K₄Er₃ScO₈ (space group No. 166), erbium-on-scandium antisite, at the allowed chemical potentials that minimize its formation energy | r²SCAN with HSE06 band edges (remark: Its formation energy is below zero at every Fermi level, so either the crystal takes up this defect in bulk, or a competing phase that would limit it isn't listed) | formation energy with Fermi level in mid gap: -0.12 eV
melt-quenched amorphous O₀.₇₁₄₃Nb₀.₂₈₅₇, substitutional carbon impurity at the oxygen site, site-averaged, EF at VBM, referenced to graphite and molecular O₂ | r2SCAN meta-GGA (remark: the same calculation in HSE06 failed its lab check; a learned potential made the glass) | formation energy (charge +2): 1.26 eV | formation energy (charge +1): 3.95 eV | formation energy (charge 0): 6.28 eV | formation energy (charge -1): 9.50 eV | formation energy (charge -2): 12.15 eV
Sr₄NTe₂ (space group No. 139) | r²SCAN+rVV10 (remark: metallic, and in good metals electrons carry most of the heat) | bulk over shear modulus: 2.22 | longitudinal sound speed: 3.60 km/s | transverse sound speed: 1.91 km/s | mean sound speed: 2.14 km/s | Debye temperature: 203 K | minimum lattice thermal conductivity: 0.42 W/(m K)
triclinic RuP₄ | vdW-DF-cx | lattice constant a: 4.716 Å | lattice constant b: 7.149 Å | lattice constant c: 7.531 Å | cell angle α: 111.12 degrees | cell angle β: 90.38 degrees | cell angle γ: 100.47 degrees [experiment: a = 4.713 Å (diffraction, on the paper's own axes)]
Ga6Te2Se3S (space group P3m1) | r²SCAN+D3(BJ) (remark: without LO-TO splitting) | top optical phonon: 315 cm⁻¹
TiGeO₃ (space group No. 148) | r²SCAN+U+rVV10 | mean Bader basin volume (Ti): 6.7 Å³ | mean Bader basin volume (Ge): 20.4 Å³ | mean Bader basin volume (O): 13.7 Å³
La2NiPdO6 (space group C2/m) | r²SCAN+U (remark: elastically unstable) | elastic constant (C11): 245 GPa | elastic constant (C12): 114 GPa | elastic constant (C13): 143 GPa | elastic constant (C22): 270 GPa | elastic constant (C23): 118 GPa | elastic constant (C33): 261 GPa
C₁₃H₁₂Cl₂N₄OPb (space group No. 2) | HSE06 hybrid DFT | calculated layer band gap: 3.04 eV